Ti<sub>2</sub>RuAl in P3m1
functional: PET-MAD-S 1.6 (machine-learned potential)
remark: without LO-TO splitting
top zone-centre optical mode: 350 1/cm

yttrium monoarsenide in Fm-3m, at the lattice parameters of YSb
functional: DFT-r2SCAN
remark: without LO-TO splitting
top zone-centre optical mode: 101 1/cm

AgCuAl<sub>2</sub> in Fm-3m
functional: DFT-PBEsol
remark: without LO-TO splitting
top zone-centre optical mode: 238 1/cm

SrGaSnH in P3m1, +1.6% equibiaxial strain in (0001), other strain components zero
functional: DFT-PBEsol
remark: without LO-TO splitting
top zone-centre optical mode: 1188 1/cm

lithium iodide in P6<sub>3</sub>mc, applied [11-20]–[0001] shear of +4.5%
functional: DFT-PBEsol
remark: without LO-TO splitting
top zone-centre optical mode: 309 1/cm
experiment: LiI (Fm-3m): highest zone-centre phonon 144 cm⁻¹ (film, far-infrared transmission)

hexagonal osmium diboride
functional: DFT-PBEsol
remark: without LO-TO splitting
top zone-centre optical mode: 726 1/cm

zinc-blende carborundum
functional: DFT-PBEsol
remark: without LO-TO splitting
top zone-centre optical mode: 789 1/cm
experiment: highest zone-centre phonon 797.5 cm⁻¹ (3C (zinc blende), 292 K, FTIR reflectance)

AlBN<sub>2</sub> in R3m
functional: DFT-PBEsol
remark: without LO-TO splitting
top zone-centre optical mode: 1022 1/cm

Mo<sub>2</sub>RhAl<sub>5</sub> in P4/mmm
functional: DFT-PBEsol
remark: without LO-TO splitting
top zone-centre optical mode: 369 1/cm

SrCuP in P6<sub>3</sub>/mmc
functional: DFT (LDA)
remark: without LO-TO splitting
top zone-centre optical mode: 287 1/cm

TiMoGe in P3m1
functional: DFT-r2SCAN
remark: without LO-TO splitting
top zone-centre optical mode: 288 1/cm

HfMoSi in P3m1
functional: PET-MAD-S 1.6 (machine-learned potential)
remark: without LO-TO splitting
top zone-centre optical mode: 422 1/cm

HfWSi in P3m1
functional: DFT-PBEsol
remark: without LO-TO splitting
top zone-centre optical mode: 429 1/cm

NiAs-type SnCu, at a pressure of 6 GPa
functional: SevenNet-l3i5 (machine-learned potential)
remark: without LO-TO splitting
top zone-centre optical mode: 229 1/cm

LuBS<sub>3</sub> in R-3c
functional: DFT-PBEsol
remark: without LO-TO splitting
top zone-centre optical mode: 833 1/cm

half-Heusler TiPtGe, at a pressure of 12 GPa
functional: PET-OMAD-S (machine-learned potential)
remark: without LO-TO splitting
top zone-centre optical mode: 281 1/cm

HfNiGe in F-43m
functional: DFT-r2SCAN
remark: without LO-TO splitting
top zone-centre optical mode: 248 1/cm

rubidium chloride in Pm-3m
functional: r2SCAN+rVV10
remark: without LO-TO splitting
top zone-centre optical mode: 116 1/cm
experiment: RbCl (Fm-3m): highest zone-centre phonon 118 cm⁻¹ (film, far-infrared transmission)

Sc<sub>3</sub>AlSi in Pm-3m
functional: DFT-PBE
remark: without LO-TO splitting
top zone-centre optical mode: 469 1/cm

NaI<sub>2</sub>O<sub>4</sub>F<sub>3</sub> in C2/m
functional: DFT-HSE06
remark: without LO-TO splitting
top zone-centre optical mode: 890 1/cm

cubic double perovskite barium yttrium niobate
functional: DFT-PBE
remark: without LO-TO splitting
top zone-centre optical mode: 775 1/cm
experiment: highest zone-centre phonon 806 cm⁻¹ (powder, Raman)

calcite LuBO3 in R-3c
functional: PET-OMAD-S (machine-learned potential)
remark: without LO-TO splitting
top zone-centre optical mode: 1193 1/cm

InPd in P-6m2
functional: PET-OMat-S (machine-learned potential)
remark: without LO-TO splitting
top zone-centre optical mode: 187 1/cm

Ga<sub>3</sub>P<sub>2</sub>Sb in I-4m2
functional: PET-OMAD-S (machine-learned potential)
remark: without LO-TO splitting
top zone-centre optical mode: 336 1/cm
experiment: Ga3P2Sb (alloy, F-43m): highest zone-centre phonon 335 cm⁻¹ (film, Raman scattering)